Simulation summary

Ni6InAl (space group P4/mmm); r²SCAN; energy above the ground-state hull: 41 meV per atom; cohesion energy: 4.47 eV per atom; total DOS at the Fermi energy: 0.56 per eV per atom; bare Sommerfeld coefficient: 10.56 mJ/(mol K²); density: 8.69 g/cm3
La2Rh4CuP3 (space group P-4m2); r²SCAN; energy above the ground-state hull: 50 meV per atom; cohesion energy: 5.44 eV per atom; total DOS at the Fermi energy: 0.42 per eV per atom; bare Sommerfeld coefficient: 10.0 mJ/(mol K²); density: 8.31 g/cm3
Sc4RuZn (space group P4/mmm); PBEsol+DMFT; Sommerfeld constant: 7.776 mJ/(mol K²)
a-Al-Si-Hf-Zr-O (cation ratio Al:Si:Hf:Zr = 39:31:21:9); r2SCAN+rVV10 (remark: a learned potential made the glass); S$_{vib}$(300 K): 1.86 k_B per atom; E$_{ZPE}$: 88.2 meV per atom
tetragonal Ba2 Pd4 Sb3 Zn1 (space group P-4m2, No. 115); r²SCAN; energy above the ground-state hull: 36 meV per atom; cohesion energy: 3.79 eV per atom; total DOS at the Fermi energy: 0.47 per eV per atom; bare Sommerfeld coefficient: 11.2 mJ/(mol K²); density: 7.95 g/cm3; formation energy per atom including spin-orbit coupling: -0.824 eV per atom
orthorhombic C6 Mo1 Si4 Zr1 (space group Pmm2, No. 25); PBEsol+DMFT; Sommerfeld constant: 4.69 mJ/(mol K²)
tetragonal ordered W$_{0.5}$Mo$_{0.5}$Ge$_{2}$ (space group P4/mmm, No. 123); PBEsol+DMFT; Sommerfeld constant: 1.725 mJ/(mol K²)
orthorhombic B4 Fe6 Y1 Zr1 (space group Pmmm, No. 47); r²SCAN; energy above the ground-state hull: 170 meV per atom; cohesion energy: 5.47 eV per atom; total DOS at the Fermi energy: 0.49 per eV per atom; bare Sommerfeld coefficient: 13.8 mJ/(mol K²); density: 6.98 g/cm3
tetragonal Cu1 Fe1 Zn6 (space group P4/mmm, No. 123); r²SCAN; energy above the ground-state hull: 32 meV per atom; cohesion energy: 2.20 eV per atom; total DOS at the Fermi energy: 0.31 per eV per atom; bare Sommerfeld coefficient: 5.92 mJ/(mol K²); density: 8.09 g/cm3
isoferroplatinum (FePt$_{3}$); r²SCAN; heat capacity at constant volume (50 K): 36.4 J/(mol K); heat capacity at constant volume (100 K): 72.8 J/(mol K); heat capacity at constant volume (200 K): 91.6 J/(mol K); heat capacity at constant volume (298 K): 96.0 J/(mol K); heat capacity at constant volume (600 K): 98.8 J/(mol K); heat capacity at constant volume (1000 K): 99.6 J/(mol K)
cubic Ga4 Mn1 (space group Im-3m, No. 229), at a pressure of 8 GPa; PBEsol+DMFT; Sommerfeld constant: 16.165 mJ/(mol K²); vs experiment: Ga4 Mn1 (Im-3m): Sommerfeld coefficient = 9.15 mJ/(mol K²) (at low temperatures, by relaxation calorimetry, on several crystals glued together)
orthorhombic Ca3 Ge2 Zn9 (space group Immm, No. 71); r²SCAN; energy above the ground-state hull: 140 meV per atom; cohesion energy: 2.21 eV per atom; total DOS at the Fermi energy: 0.37 per eV per atom; bare Sommerfeld coefficient: 12.3 mJ/(mol K²); density: 5.49 g/cm3
tetragonal Ca1 Ga2 Pd1 Pt1 (space group I-4m2, No. 119), fixed CaPdCuGa$_{2}$ cell; PBEsol+DMFT; Sommerfeld constant: 5.445 mJ/(mol K²)
SrCaBi6 (space group P4/mmm); r2SCAN+rVV10; energy above the ground-state hull: 48 meV per atom; cohesion energy: 2.89 eV per atom; total DOS at the Fermi energy: 0.41 per eV per atom; bare Sommerfeld coefficient: 7.84 mJ/(mol K²); density: 9.28 g/cm3; formation energy per atom including spin-orbit coupling: -0.456 eV per atom
Na2VOF4 (space group C2/c); r2SCAN+U; vibrational entropy at 50 K: 14.4 J/(mol K); vibrational entropy at 100 K: 52.8 J/(mol K); vibrational entropy at 200 K: 131.2 J/(mol K); vibrational entropy at 298 K: 193.6 J/(mol K); vibrational entropy at 600 K: 318.4 J/(mol K); vibrational entropy at 1000 K: 416.8 J/(mol K)
orthorhombic Co1 Ni1 Zn2 (space group Cmmm, No. 65); r²SCAN; energy above the ground-state hull: 76 meV per atom; cohesion energy: 3.17 eV per atom; total DOS at the Fermi energy: 0.31 per eV per atom; bare Sommerfeld coefficient: 2.96 mJ/(mol K²); density: 8.77 g/cm3
rhombohedral Ce1 N2 Pr1 (space group R-3m, No. 166); r²SCAN; energy above the ground-state hull: 0.0 meV per atom; total DOS at the Fermi energy: 0.52 per eV per atom; bare Sommerfeld coefficient: 4.92 mJ/(mol K²); density: 7.59 g/cm3; net moment μ$_{net}$ not counting the praseodymium 4f electrons: 0.00 μB per formula unit
trigonal Al2 Mg2 Se5 (space group P-3m1, No. 164); r2SCAN+rVV10; vibrational entropy at 50 K: 28.8 J/(mol K); vibrational entropy at 100 K: 92.7 J/(mol K); vibrational entropy at 200 K: 203.4 J/(mol K); vibrational entropy at 298 K: 281.7 J/(mol K); vibrational entropy at 600 K: 431.1 J/(mol K); vibrational entropy at 1000 K: 543.6 J/(mol K)
orthorhombic B6 Ni2 Y1 (space group Immm, No. 71); r²SCAN; energy above the ground-state hull: 99 meV per atom; cohesion energy: 6.01 eV per atom; total DOS at the Fermi energy: 0.29 per eV per atom; bare Sommerfeld coefficient: 6.12 mJ/(mol K²); density: 5.58 g/cm3
a-Si-B-P-O (cation ratio Si:B:P = 50:44:6); r2SCAN+rVV10 (remark: a learned potential made the glass); S$_{vib}$(300 K): 1.68 k_B per atom; E$_{ZPE}$: 115 meV per atom
monoclinic Ca1 F5 Zn1 (space group C2/c, No. 15); r²SCAN; energy above the ground-state hull: 67 meV per atom; cohesion energy: 4.01 eV per atom; total DOS at the Fermi energy: 0.23 per eV per atom; bare Sommerfeld coefficient: 3.85 mJ/(mol K²); density: 3.34 g/cm3
NiPtGe2 (space group Pmn21); r²SCAN; energy above the ground-state hull: 24 meV per atom; cohesion energy: 4.88 eV per atom; total DOS at the Fermi energy: 0.30 per eV per atom; bare Sommerfeld coefficient: 2.80 mJ/(mol K²); density: 11.06 g/cm3; formation energy per atom including spin-orbit coupling: -0.341 eV per atom
Pt3CrO8 (space group P63mc); r²SCAN; vibrational entropy at 50 K: 12 J/(mol K); vibrational entropy at 100 K: 42 J/(mol K); vibrational entropy at 200 K: 118 J/(mol K); vibrational entropy at 298 K: 192 J/(mol K); vibrational entropy at 600 K: 365 J/(mol K); vibrational entropy at 1000 K: 509 J/(mol K)
cubic La6 Ni6 P17 (space group I-43m, No. 217); r²SCAN; vibrational entropy at 50 K: 61 J/(mol K); vibrational entropy at 100 K: 220 J/(mol K); vibrational entropy at 200 K: 534 J/(mol K); vibrational entropy at 298 K: 774 J/(mol K); vibrational entropy at 600 K: 1244 J/(mol K); vibrational entropy at 1000 K: 1607 J/(mol K)